First-principles data

formula; symmetry; theory; formation energy from the elements [eV per atom]; observed
hexagonal LiMg4HgTl4; #194; DFT-r2SCAN; -0.1; -
monoclinic NiPtP4; #14; DFT-r2SCAN; -0.6; -
orthorhombic KBiO2; #43; r2SCAN+rVV10; -1.5; -
trigonal Li2ZnSi3; #156; DFT-r2SCAN; -0.1; -
ThCoAsN; P4/nmm; DFT-r2SCAN; -1.2; -
KNbO2(OH)2; Ama2; DFT-r2SCAN; -2.1; -
hexagonal Zr6PdBi2; #189; DFT-r2SCAN; -0.5; -
YCu; Pm-3m; DFT-r2SCAN; -0.2; formation enthalpy -39 kJ/mol
tetragonal NaBC2O6; #115; DFT-HSE06; -1.7; -
tetragonal KCaInSb2; #119; HSEsol; -0.6; -
cubic Li2HgGa; #216; DFT-r2SCAN; -0.4; -
SeS; C2; r2SCAN+rVV10; 0.0; -